| Compound | Symmetry | Functional | Remark | Result | observed |
|---|---|---|---|---|---|
| wolframite NiWO₄ | - | r2SCANh | - | maximum atomic magnetic moment μ_max 1.70 Bohr magnetons; saturation magnetic polarisation Js 0.00 T; magnetic energy difference ΔE = E_other − EFM (lowest-energy other order) -10 meV per magnetic atom | ordered moment 2.25 μB (for Ni, by neutron diffraction, on a single crystal) |
| Nb2 O5 V1 | Pca2₁ | r2SCAN+U | - | maximum atomic magnetic moment μ_max 2.14 Bohr magnetons; saturation magnetic polarisation Js 0.00 T; magnetic energy difference ΔE = E_other − EFM (lowest-energy other order) -41 meV per magnetic atom | - |
| B1 Ba2 Cu1 O5 | I-42m | r2SCAN | - | maximum atomic magnetic moment μ_max 0.75 Bohr magnetons; saturation magnetic polarisation Js 0.09 T; modulus of the electron spin polarization P(EF) 100 %; magnetic energy difference ΔE = E_other − EFM (lowest-energy other order) 10 meV per magnetic atom | - |
| Gd1 La2 O4 | P-3m1 | r2SCAN | - | maximum atomic magnetic moment μ_max 6.90 Bohr magnetons; saturation magnetic polarisation Js 0.00 T; magnetic energy difference ΔE = E_other − EFM (lowest-energy other order) -33 meV per magnetic atom | - |
| Sc7 Si2 Te2 | Imm2 | r2SCAN | - | maximum atomic magnetic moment μ_max 0.39 Bohr magnetons; saturation magnetic polarisation Js 0.00 T; modulus of the electron spin polarization P(EF) 0.00 %; magnetic energy difference ΔE = E_other − EFM (lowest-energy other order) -4 meV per magnetic atom | - |
| Ag7 O28 P8 Zn1 | C2 | r2SCAN | the magnetic order is undecided | maximum atomic magnetic moment μ_max 0.46 Bohr magnetons; saturation magnetic polarisation Js 0.02 T | - |
| Na1 Ni1 O4 P1 | Fdd2 | r2SCAN+U | - | maximum atomic magnetic moment μ_max 1.72 Bohr magnetons; saturation magnetic polarisation Js 0.00 T; magnetic energy difference ΔE = E_other − EFM (lowest-energy other order) -9 meV per magnetic atom | - |
| Ge3 K1 Mn5 | I4/mmm | r2SCAN | the magnetic order is undecided | maximum atomic magnetic moment μ_max 3.81 Bohr magnetons; saturation magnetic polarisation Js 0.29 T; modulus of the electron spin polarization P(EF) 3 %; magnetic energy difference ΔE = E_other − EFM (lowest-energy other order) -118 meV per magnetic atom | - |
| Cu1 F8 Mn3 | C2/m | r2SCAN+U | - | maximum atomic magnetic moment μ_max 4.19 Bohr magnetons; saturation magnetic polarisation Js 1.09 T; magnetic energy difference ΔE = E_other − EFM (lowest-energy other order) -38 meV per magnetic atom | - |
| Ni7 O8 | Fm-3m | r2SCAN+U | - | maximum atomic magnetic moment μ_max 1.66 Bohr magnetons; saturation magnetic polarisation Js 0.00 T; magnetic energy difference ΔE = E_other − EFM (lowest-energy other order) -107 meV per magnetic atom | - |
| Ir2 U1 | P6₃/mmc | r2SCAN | - | maximum atomic magnetic moment μ_max 2.00 Bohr magnetons; saturation magnetic polarisation Js 0.00 T; modulus of the electron spin polarization P(EF) 0.00 %; magnetic energy difference ΔE = E_other − EFM (lowest-energy other order) -17 meV per magnetic atom | - |
| Y7Hg2Te2 | Imm2 | r2SCAN+rVV10 | the magnetic order is undecided | maximum atomic magnetic moment μ_max 0.21 Bohr magnetons; saturation magnetic polarisation Js 0.00 T; modulus of the electron spin polarization P(EF) 0.00 %; magnetic energy difference ΔE = E_other − EFM (lowest-energy other order) -4 meV per magnetic atom | - |
| Cu3 Gd1 O3 | Pccn | r2SCAN | - | maximum atomic magnetic moment μ_max 6.84 Bohr magnetons; saturation magnetic polarisation Js 0.00 T; magnetic energy difference ΔE = E_other − EFM (lowest-energy other order) -5 meV per magnetic atom | - |
| Al1 C1 Cr3 | Pm-3m | r2SCAN | - | maximum atomic magnetic moment μ_max 1.98 Bohr magnetons; saturation magnetic polarisation Js 1.33 T; modulus of the electron spin polarization P(EF) 24 %; magnetic energy difference ΔE = E_other − EFM (lowest-energy other order) 6 meV per magnetic atom | - |
| F48 Fe1 Na8 Ni8 Tl7 | P312 | HSE06 | the magnetic order is undecided | maximum atomic magnetic moment μ_max 4.14 Bohr magnetons; saturation magnetic polarisation Js 0.03 T; magnetic energy difference ΔE = E_other − EFM (lowest-energy other order) 0.0 meV per magnetic atom | - |
| Pt1 Rh2 V1 | P4/mmm | r2SCAN | - | maximum atomic magnetic moment μ_max 0.89 Bohr magnetons; saturation magnetic polarisation Js 0.00 T; modulus of the electron spin polarization P(EF) 0.00 %; magnetic energy difference ΔE = E_other − EFM (lowest-energy other order) -9 meV per magnetic atom | - |
| O6 Sn2 V1 | Pnnm | r2SCAN+U+rVV10 | the magnetic order is undecided | maximum atomic magnetic moment μ_max 0.83 Bohr magnetons; saturation magnetic polarisation Js 0.12 T; magnetic energy difference ΔE = E_other − EFM (lowest-energy other order) 0.0 meV per magnetic atom | - |
| GdMoO4 | C2/c | r2SCAN+U | - | maximum atomic magnetic moment μ_max 6.87 Bohr magnetons; saturation magnetic polarisation Js 0.00 T; magnetic energy difference ΔE = E_other − EFM (lowest-energy other order) -0.7 meV per magnetic atom | - |
| YCrNbO6 | P21/c | r2SCAN+U | - | maximum atomic magnetic moment μ_max 1.63 Bohr magnetons; saturation magnetic polarisation Js 0.23 T; magnetic energy difference ΔE = E_other − EFM (lowest-energy other order) 1 meV per magnetic atom | - |
| alpha-CoV₂O₆ | - | r2SCAN+U | - | maximum atomic magnetic moment μ_max 2.57 Bohr magnetons; saturation magnetic polarisation Js 0.00 T; magnetic energy difference ΔE = E_other − EFM (lowest-energy other order) -1 meV per magnetic atom | ordered moment 4.77 μB (for Co, including a large orbital part, at 4 K, by neutron diffraction, on a powder), saturation moment per atom 0.5 μB (powder, in a saturating field, 2 K, SQUID-VSM) |
| Al5 Cu1 Fe4 | P4/m | r2SCAN | - | maximum atomic magnetic moment μ_max 2.09 Bohr magnetons; saturation magnetic polarisation Js 0.00 T; modulus of the electron spin polarization P(EF) 0.00 %; magnetic energy difference ΔE = E_other − EFM (lowest-energy other order) -23 meV per magnetic atom | - |
| Fe3SnSi | R-3m | r2SCAN | - | maximum atomic magnetic moment μ_max 2.38 Bohr magnetons; saturation magnetic polarisation Js 1.04 T; modulus of the electron spin polarization P(EF) 15 %; magnetic energy difference ΔE = E_other − EFM (lowest-energy other order) 10 meV per magnetic atom | - |
| Bi2 Mn2 Pd1 | F-43m | r2SCAN+rVV10 | - | maximum atomic magnetic moment μ_max 4.26 Bohr magnetons; saturation magnetic polarisation Js 0.86 T; modulus of the electron spin polarization P(EF) 40 %; magnetic energy difference ΔE = E_other − EFM (lowest-energy other order) 46 meV per magnetic atom | - |
| Cu1 Mn2 Pd6 | P4₂/mnm | r2SCAN+rVV10 | - | maximum atomic magnetic moment μ_max 4.11 Bohr magnetons; saturation magnetic polarisation Js 0.00 T; modulus of the electron spin polarization P(EF) 0.00 %; magnetic energy difference ΔE = E_other − EFM (lowest-energy other order) -69 meV per magnetic atom | - |
| Na2 O8 V3 | P4bm | r2SCAN+U | the magnetic order is undecided | maximum atomic magnetic moment μ_max 0.65 Bohr magnetons; saturation magnetic polarisation Js 0.06 T; magnetic energy difference ΔE = E_other − EFM (lowest-energy other order) 0.0 meV per magnetic atom | - |
| Cd1 Co1 S2 | R3m | HSE06 | - | maximum atomic magnetic moment μ_max 2.56 Bohr magnetons; saturation magnetic polarisation Js 0.00 T; magnetic energy difference ΔE = E_other − EFM (lowest-energy other order) -39 meV per magnetic atom | - |
| Fe1 Ni2 O6 Sb1 | R3 | r2SCAN+U | - | maximum atomic magnetic moment μ_max 3.97 Bohr magnetons; saturation magnetic polarisation Js 0.00 T; magnetic energy difference ΔE = E_other − EFM (lowest-energy other order) -29 meV per magnetic atom | - |
| Si2 Sn1 Zr6 | Pnma | r2SCAN | the magnetic order is undecided | maximum atomic magnetic moment μ_max 0.37 Bohr magnetons; saturation magnetic polarisation Js 0.10 T; modulus of the electron spin polarization P(EF) 4 %; magnetic energy difference ΔE = E_other − EFM (lowest-energy other order) 1 meV per magnetic atom | - |
| Fe2 O14 Zn11 | R3m | r2SCAN+U | - | maximum atomic magnetic moment μ_max 4.05 Bohr magnetons; saturation magnetic polarisation Js 0.00 T; magnetic energy difference ΔE = E_other − EFM (lowest-energy other order) -141 meV per magnetic atom | - |
| Cr1 Mo1 N4 Sc2 | P1 | r2SCAN | - | maximum atomic magnetic moment μ_max 2.33 Bohr magnetons; saturation magnetic polarisation Js 0.00 T; magnetic energy difference ΔE = E_other − EFM (lowest-energy other order) -25 meV per magnetic atom | - |
| Sr(VO)2(PO4)2 | Fdd2 | HSE06 | the magnetic order is undecided | maximum atomic magnetic moment μ_max 0.72 Bohr magnetons; saturation magnetic polarisation Js 0.13 T; magnetic energy difference ΔE = E_other − EFM (lowest-energy other order) 0.0 meV per magnetic atom | ordered moment 0.9 μB (powder, for V, 1.8 K, saturation magnetization per V) |
| Ba6 O1 Pd2 | C2/c | r2SCAN | the magnetic order is undecided | maximum atomic magnetic moment μ_max 0.03 Bohr magnetons; saturation magnetic polarisation Js 0.03 T; modulus of the electron spin polarization P(EF) 13 % | - |